Computed values

r²SCAN+rVV10 predicts that Rb2MnAlSe4 (Fddd) has a site moments (Mn) of 3.74 μB and a site moments (Se) of -0.03 μB.
r²SCAN with HSE06 band edges predicts that Si_Sb in Mg2InSbN4 (No. 31) has a transition level above valence band (0/-1) of 1.05 eV and a transition level below conduction band (0/-1) of 1.19 eV.
r²SCAN+rVV10 shifted to the HSE06 gap gives Ca4Te3Br2 (No. 12) an onset of direct absorption at 1 per μm of 3.41 eV, a calculated onset above band gap of 0.44 eV, an onset of direct absorption at 10 per μm of 3.74 eV, a direct absorption at 589 nm of 0.00 per μm and an efficiency of an ideal solar cell 0.5 μm thick by direct absorption of 1.5 %.
r²SCAN gives the 237Np Mössbauer spectrum of NpAl4 (Imma) an isomer shift against NpAl2 (Np) of 8 mm/s.
r²SCAN+rVV10 gives the Nb2SiTe4 (010) surface (No. 2) a surface ionization energy of 4.59 eV.
GW (G₀W₀@r²SCAN) predicts that tantalum(V) oxide (No. 5) has a calculated band gap of 4.02 eV. Measurements on Ta2O5 (phase not stated) find a band gap of 4.0 eV.
a learned potential gives non-crystalline Ge0.28Sb0.17S0.55 a density of 3.613 g/cm³, a number density of 37.091 atoms/nm³ and a mean coordination of 2.736.
vdW-DF2 predicts that gamma-CuTi-type TiAg has a volume of 18.9 Å³ per atom. Experimentally, TiAg (P4/mmm) has a volume of 17.17 Å³/atom (diffraction).
r²SCAN+rVV10 predicts that CaAcAsTe (R3m) has a field gradient Vzz (Ca) of 0.15 ×10²¹ V/m², a field gradient's asymmetry (Ca) of 0.00, a quadrupole coupling size (Ca) of 0.148 MHz, a highest NQR line (Ca) of 0.032 MHz, a field gradient Vzz (Ac) of 3.46 ×10²¹ V/m² and a field gradient's asymmetry (Ac) of 0.00.
r²SCAN+rVV10 predicts that PdTaF6 (No. 12) has a volume of 14.5 Å³ per atom.
SevenNet-l3i5 (machine-learned potential) gives ZrWCoSi2 (No. 119) (biaxial ε∥ = +1.5%, (110) plane) a lowest optical phonon at the zone centre (negative if imaginary) of 23.00 cm⁻¹.
r²SCAN+rVV10 gives Ba6P3S (No. 14) a resistivity times mean free path along worst axis of 161 ×10⁻¹⁶ Ω m² and a spin polarisation of current of 77 %.
HSE gives the Cu4In3AlSe8 (001) surface (No. 1) (outermost layer Cu, subsurface Se, from the bulk band edges) a surface electron affinity of 4.60 eV.
r²SCAN gives Zr2Pt (No. 140) a reflectance (450 nm) of 52 %, a reflectance (550 nm) of 56 %, a reflectance (633 nm) of 58 % and a reflectance (650 nm) of 59 %.
r²SCAN predicts that Sc2Cu3Ag (No. 99) has a states at the Fermi level of 0.35 per eV per atom.
r²SCAN gives BaPt4Zn6 (No. 187) an energy of formation of -0.56 eV per atom.
GGA-PBEsol gives CN (No. 58) a lowest optical phonon at the zone centre (negative if imaginary) of 290.0 cm⁻¹, a mean electronic relative permittivity of 5.290 and a long-wavelength refractive index (mean over directions) of 2.300. When CN (Pbca) is measured, the refractive index is 1.462 (film, at 670 nm, 100 K, two-laser interferometry).
r²SCAN+U predicts that CoP2O7 (No. 2) has an electrons per atom (filled shells, Co 3d) of 6.7, an electrons per atom (filled shells, P 3p) of 1.0 and an electrons per atom (filled shells, O 2p) of 5.0.
r²SCAN + spin-orbit coupling predicts that conduction electrons in molybdic oxide (No. 7) has a Seebeck coefficient at 300 K (doping 1e+18 per cm³) of -666 μV/K, a Seebeck coefficient at 300 K (doping 1e+19 per cm³) of -468 μV/K, a Seebeck coefficient at 300 K (doping 1e+20 per cm³) of -276 μV/K and a Seebeck coefficient at 300 K (doping 1e+21 per cm³) of -117 μV/K.
r²SCAN gives Heusler Co2VGa an absorption of a small sphere in water (400 to 700 nm) of 6.8 μm²/μm³ and an absorption of a small sphere in water (700 to 1350 nm) of 1.7 μm²/μm³.
r²SCAN predicts that the lanthanum stannate (331) surface (No. 227) (remark: may be polar) has a surface energy of 1.45 J/m².
r²SCAN with the coupling to phonons gives Sr2Ni3 (No. 64) a Sommerfeld coefficient γ in r2SCAN, with any correction for spin-orbit coupling of 6.60 mJ/(mol K²).
r²SCAN gives MgBe5N4 (R3m) an energy of formation of -1.15 eV per atom.
r²SCAN+rVV10 with HSE06 band edges gives V_Se in Cs2Ac2ZrSe6 (No. 12) (Wyckoff 8j, x = 0.21, y = 0.15, z = 0.69) (remark: further charges may be stable) a zero phonon line (hole capture at charge +1) of 1.81 eV, a relaxation energy (hole capture at charge +1) of 0.58 eV, a mean phonon energy (hole capture at charge +1) of 17 meV, a lower bound on the Huang Rhys factor (hole capture at charge +1) of 33.1, a classical barrier to nonradiative capture (hole capture at charge +1) of 0.66 eV and an emission peak if radiative (hole capture at charge +1) of 1.23 eV.